First-principles data

Crystal & Symmetry & experiment & Theory & Remark & Result \\
\hline
Rb2AgBrF3 & Amm2, #38 & - & HSE & - & magnitude of the largest Ag magnetic moment within atomic spheres 0.49 μB; magnitude of the largest Br magnetic moment within atomic spheres 0.14 μB; magnitude of the largest F magnetic moment within atomic spheres 0.11 μB \\
V3O3(PO4)2 & P21/c, #14 & - & HSE & - & magnitude of the largest V magnetic moment within atomic spheres 0.81 μB \\
CoSn3(PO4)4 & Pm, #6 & - & HSE & - & magnitude of the largest Co magnetic moment within atomic spheres 2.63 μB \\
alpha-PbCl2-type MnF2 & - & MnF2 (rutile, P42/mnm): ordered moment 5 μB (for Mn) & HSE & - & magnitude of the largest Mn magnetic moment within atomic spheres 4.33 μB \\
Li6MnBr8 & Fm-3m, #225 & - & HSE & - & magnitude of the largest Mn magnetic moment within atomic spheres 4.56 μB \\
Mo3SCl7 & Cm, #8 & - & HSE & - & magnitude of the largest Mo magnetic moment within atomic spheres 2.06 μB \\
BaMnO(BO3) & Pnma, #62 & - & HSE & - & magnitude of the largest Mn magnetic moment within atomic spheres 3.28 μB \\
BiTi8O7 & Cmmm, #65 & - & HSE & - & magnitude of the largest Ti magnetic moment within atomic spheres 0.37 μB \\
V4O5(AsO4)2 & P1, #1 & - & HSE & - & magnitude of the largest V magnetic moment within atomic spheres 0.80 μB; magnitude of the largest O magnetic moment within atomic spheres 0.12 μB \\
PdV2S5 & C2/m, #12 & - & HSE & - & magnitude of the largest V magnetic moment within atomic spheres 0.82 μB \\
MnAl2Br2Cl6 & C2/m & - & HSE & - & magnitude of the largest Mn magnetic moment within atomic spheres 4.50 μB \\
AgPt(PO4)2 & P-1 & - & HSE & - & magnitude of the largest Ag magnetic moment within atomic spheres 0.33 μB; magnitude of the largest O magnetic moment within atomic spheres 0.11 μB \\
Mg2FeF6 & P42/mnm & - & HSE & - & magnitude of the largest Fe magnetic moment within atomic spheres 3.48 μB \\
RbMgFe2Br8 & P1, #1 & - & HSE & - & magnitude of the largest Fe magnetic moment within atomic spheres 3.92 μB; magnitude of the largest Br magnetic moment within atomic spheres 0.17 μB \\
Bi5Zr2O12 & C2/m & - & HSE & - & magnitude of the largest O magnetic moment within atomic spheres 0.16 μB; magnitude of the largest Bi magnetic moment within atomic spheres 0.12 μB \\
TlCo2O4 & P2/m, #10 & - & HSE & - & magnitude of the largest Co magnetic moment within atomic spheres 1.01 μB \\
Ag4ZnPd3O8 & C2/m, #12 & - & HSE & - & magnitude of the largest Pd magnetic moment within atomic spheres 0.56 μB \\
orthorhombic NdCrO3 & - & ordered moment 2.55 μB (for Cr, 4.2 K) & HSE & 4f moments left out & magnitude of the largest Cr magnetic moment within atomic spheres 2.41 μB \\
TlNiCo3O8 & C2/m & - & HSE & - & magnitude of the largest Co magnetic moment within atomic spheres 0.98 μB; magnitude of the largest Ni magnetic moment within atomic spheres 0.95 μB \\
V4O5F7 & P21, #4 & - & HSE & - & magnitude of the largest V magnetic moment within atomic spheres 0.77 μB; magnitude of the largest O magnetic moment within atomic spheres 0.13 μB \\
Na2LiCeF8 & P2/m, #10 & - & HSE & - & magnitude of the largest F magnetic moment within atomic spheres 0.48 μB \\
Pb2IrO6 & Pnnm, #58 & - & HSE & - & magnitude of the largest Ir magnetic moment within atomic spheres 0.54 μB \\
InTi4S8 & F-43m, #216 & - & HSE & - & magnitude of the largest Ti magnetic moment within atomic spheres 0.61 μB \\
BiVO3 & P21/c & - & HSE & - & magnitude of the largest V magnetic moment within atomic spheres 1.54 μB \\
AgNi(O2)2 & P-1, #2 & - & HSE & - & magnitude of the largest Ni magnetic moment within atomic spheres 1.66 μB; magnitude of the largest Ag magnetic moment within atomic spheres 0.40 μB \\
ZnV2O4 & P1 & ZnV2O4 (Fd-3m): ordered moment 0.8 μB (for V) & HSE & - & magnitude of the largest V magnetic moment within atomic spheres 1.53 μB \\
Cu5O2(PO4)2 & P-1 & - & HSE & - & magnitude of the largest Cu magnetic moment within atomic spheres 0.76 μB; magnitude of the largest O magnetic moment within atomic spheres 0.16 μB \\
Rb2TlMnCl6 & P-1, #2 & - & HSE & - & magnitude of the largest Mn magnetic moment within atomic spheres 4.33 μB \\
Fe2NbV3(PO4)6 & P1, #1 & - & HSE & - & magnitude of the largest Fe magnetic moment within atomic spheres 3.52 μB; magnitude of the largest V magnetic moment within atomic spheres 1.52 μB \\
FrCe2Br8 & P-1, #2 & - & HSE & - & magnitude of the largest Ce magnetic moment within atomic spheres 0.66 μB \\
Li2CuO2 & C2/m, #12 & Li2CuO2 (orthorhombic Immm): ordered moment 0.96 μB (for Cu, powder neutron diffraction), ordered moment 0.11 μB (single crystal, for O, 2 K, single-crystal neutron diffraction) & HSE & - & magnitude of the largest Cu magnetic moment within atomic spheres 0.70 μB; magnitude of the largest O magnetic moment within atomic spheres 0.15 μB \\
BaMnO2At & Cmcm, #63 & - & HSE & - & magnitude of the largest Mn magnetic moment within atomic spheres 3.25 μB \\